Calculated properties

[PBEsol] orthorhombic MgSiO₃ (magnesium metasilicate) (space group Ibam): V/N = 14.1 Å³/atom [experiment: MgSiO3 (Pbca): volume = 10.39 Å³/atom (diffraction)]
[r²SCAN] triclinic W₅V₄Ta₂ (space group P-1): imaginary part of the interband dielectric function at 0.5 eV = 102, imaginary part of the interband dielectric function at 0.75 eV = 45, imaginary part of the interband dielectric function at 1 eV = 30, imaginary part of the interband dielectric function at 1.25 eV = 25, imaginary part of the interband dielectric function at 1.5 eV = 26, imaginary part of the interband dielectric function at 2 eV = 24